r2SCAN+rVV10 run on Ac3 Bi1 S3 [P2_13] finished: K0 = 56 GPa
r2SCAN+rVV10 run on C8H20NiO8 [P-1] finished: mean Ni Bader volume = 8.9 Å^3, mean H Bader volume = 4.6 Å^3, mean C Bader volume = 7.4 Å^3, mean O Bader volume = 15.1 Å^3
PBEsol run on N2 Ra1 [C2/c], +1.5% biaxial strain parallel to (010) finished: average volume per atom = 19.7 Å^3/atom
HSE06 run on Ni1 Pt1 Ta5 Ti1 [Pmm2] finished: calculated VBM–CBM gap = 0.00 eV
RPBE run on B1 SmTe, 4f states included as valence states finished: K0 = 30 GPa [lab value: bulk modulus 40 GPa (cubic)]
r2SCAN run on In1 Pd15 Sc4 [P4/mmm] finished: resistivity × MFP, worst axis = 22.5 ×10⁻¹⁶ Ω m²
HSE06 + SOC run on double perovskite Cs2NaBiF6, electrons as charge carriers finished: S at carrier concentration 1e+18 cm⁻³ and T = 300 K = -581 μV/K, S at carrier concentration 1e+19 cm⁻³ and T = 300 K = -384 μV/K, S at carrier concentration 1e+20 cm⁻³ and T = 300 K = -196 μV/K, S at carrier concentration 1e+21 cm⁻³ and T = 300 K = -62 μV/K
r2SCAN+rVV10 run on Al5 Bi1 Mg3 Te9 [Pm] finished: volumetric mass density = 4.61 g/cc, energy above the lowest-energy combination of other phases = 43 meV atom⁻¹, atomization energy per atom = 3.34 eV per atom
r2SCAN run on Hf2 Pd3 [C2/m] finished: mean Hf Bader volume = 13.9 Å^3, mean Pd Bader volume = 19.8 Å^3
r2SCAN run on Al4 Au4 Ca3 [Immm] finished: K0 = 82 GPa
a model fitted to full electron-phonon transport (PBEsol, on bands fitted to HSE06's) run on Al1 As1 finished: maximum n-type power factor (direction-averaged, from a model fitted to full matrix elements) = 30 μW/(cm K²)
HSE06 run on CuInTe2 [I-42d], -2% uniaxial strain along [100] finished: calculated VBM–CBM gap = 0.98 eV [lab value: unstrained CuInTe2 (I-42d): band gap 0.95 eV]
r2SCAN+rVV10 run on C28H32N2Si2 [P-1] finished: effective mass of holes at an angle of 23° to [1−10] = 1.5 m_0, effective mass of holes at an angle of 4° to [110] = 7.6 m_0
DD-RSH-CAM run on Hf1 O2 [Pca2_1], vanadium replacing Hf finished: zero-phonon energy for electron capture at a centre of charge 0 = 4.47 eV, avg. phonon energy (e⁻ capture at q = 0) = 83 meV
r2SCAN run on C4 Hg1 N4 Se4 Zn1 [I-4] finished: average volume per atom = 22.3 Å^3/atom [lab value: volume 21.32 Å³/atom (293 K, diffraction)]
r2SCAN run on C2 N1 Zr3 [Immm] finished: volumetric mass density = 6.77 g/cc, atomization energy per atom = 7.55 eV per atom, DOS at EF = 0.198 per eV per atom